crystal	symmetry	system	theory	result	expt.
InAsS3	Cmc21	Ge on As's site	r²SCAN+rVV10 with HSE06 band edges	emission linewidth at 300 K for electron capture by the 0 charge state 0.36 eV	-
magnesite (MgCO3)	R-3c	at 15 GPa	DFT-r2SCAN	Voigt–Reuss–Hill shear modulus 95.16 GPa; Hill-averaged Young's modulus 244.2 GPa; elastic tensor component C11 383.4 GPa; elastic tensor component C12 129.9 GPa; elastic tensor component C13 120.0 GPa	MgCO3 (R-3c) at ambient pressure: C11 = 259 GPa (ultrasonic); MgCO3 (magnesite, R-3c) at ambient pressure: shear modulus = 68 GPa, Young's modulus = 169.7 GPa, C12 = 75.6 GPa (298 K), C13 = 58.8 GPa (298 K)
orthorhombic LaYO3	#73	CB electrons	r²SCAN+SOC	thermopower at 300 K for a doping level of 1e+18 cm⁻³ -432 uV/K; thermopower at 300 K for a doping level of 1e+19 cm⁻³ -240 uV/K; thermopower at 300 K for a doping level of 1e+20 cm⁻³ -87 uV/K; thermopower at 300 K for a doping level of 1e+21 cm⁻³ -22 uV/K	-
potassium graphite (KC8)	-	-	r²SCAN+rVV10	calculated density 2.02 g/cm³; decomposition energy (negative if stable) -11 meV per atom; E_coh 7.00 eV per atom; N(E_F) 0.20 per eV per atom	-